First-principles data

FeSeO4 (space group Cmcm)
functional: HSE06 hybrid DFT
high-frequency dielectric constant: 3.27
real part of the refractive index: 1.81
optical birefringence: 0.046
sub-bandgap reflectance: 0.083
electronic polarizability: 7.78 Å³ per formula unit

Cu2MgSiTe4 (space group I-42m)
functional: HSE06 hybrid DFT
high-frequency dielectric constant: 8.13
real part of the refractive index: 2.85
optical birefringence: 0.131
sub-bandgap reflectance: 0.231
electronic polarizability: 36.8 Å³ per formula unit

Pb2ZrTiO6 (PZT 50/50) (space group R3m)
functional: HSE06 hybrid DFT
high-frequency dielectric constant: 5.65
real part of the refractive index: 2.38
optical birefringence: 0.078
sub-bandgap reflectance: 0.166
electronic polarizability: 19.6 Å³ per formula unit
experimental value: PbZr0.5Ti0.5O3 (alloy, P4mm): refractive index = 2.54 (film, ellipsometry at 633 nm); PbZr0.5Ti0.5O3 (perovskite, P4mm): electronic permittivity = 5.64 (film, spectroscopic ellipsometry)

Cu3Mo2O10 (space group P21/c)
functional: HSE06 hybrid DFT
high-frequency dielectric constant: 6.99
real part of the refractive index: 2.64
optical birefringence: 0.686
sub-bandgap reflectance: 0.204
electronic polarizability: 32.9 Å³ per formula unit

MgV5O10 (space group P1)
functional: r2SCAN+U and HSE06
high-frequency dielectric constant: 5.52
ionic dielectric constant ε_ion: 12.0
real part of the refractive index: 2.35
optical birefringence: 0.412
sub-bandgap reflectance: 0.162
electronic polarizability: 25.1 Å³ per formula unit

CsIO3 (cesium iodate) (space group Pmn2_1)
functional: r2SCAN meta-GGA
high-frequency dielectric constant: 3.19
ionic dielectric constant ε_ion: 3.29
real part of the refractive index: 1.79
optical birefringence: 0.076
sub-bandgap reflectance: 0.080
electronic polarizability: 10.4 Å³ per formula unit

Ag4SiO4 (silver orthosilicate) (space group P4_2/n)
functional: HSE06 hybrid DFT
high-frequency dielectric constant: 4.63
real part of the refractive index: 2.15
optical birefringence: 0.016
sub-bandgap reflectance: 0.133
electronic polarizability: 17.1 Å³ per formula unit

P2Se3 (diphosphorus triselenide) (space group P2_1/c)
functional: r2SCAN and r2SCAN+rVV10
high-frequency dielectric constant: 7.63
ionic dielectric constant ε_ion: 1.17
real part of the refractive index: 2.76
optical birefringence: 0.695
sub-bandgap reflectance: 0.220
electronic polarizability: 20.8 Å³ per formula unit

MgTa2O6 (space group Pbcn)
functional: r2SCAN meta-GGA
high-frequency dielectric constant: 4.19
ionic dielectric constant ε_ion: 13.4
real part of the refractive index: 2.05
optical birefringence: 0.168
sub-bandgap reflectance: 0.118
electronic polarizability: 12.6 Å³ per formula unit
experimental value: MgTa2O6 (P42/mnm): refractive index = 2.07 (in the basal plane, direct focusing in a polarizing microscope)

KBa4Bi3O (space group I4/mcm)
functional: r2SCANh
high-frequency dielectric constant: 7.33
lowest zone-centre optical mode frequency: 42 cm-1
maximum zone-center phonon frequency with LO-TO splitting: 320 cm-1

Ca3AgHf3F20 (space group P6_3/m)
functional: HSE06, on the structure from r2SCAN
high-frequency dielectric constant: 2.35

Pr2Ta2O7Cl2 (space group C2/m)
functional: r2SCAN meta-GGA
high-frequency dielectric constant: 4.53
ionic dielectric constant ε_ion: 20.5
real part of the refractive index: 2.13
optical birefringence: 0.077
sub-bandgap reflectance: 0.130
electronic polarizability: 25.0 Å³ per formula unit